First-principles data

[GGA-PBEsol] cubic tetramanganese nitride in Pm3̄m, cubic, +0.8% uniaxial deformation along [111] (remark: doubtful): volume = 10.1 A^3/atom; vs measured: unstrained Mn4N (Pm-3m): volume = 11.57 Å³/atom (diffraction)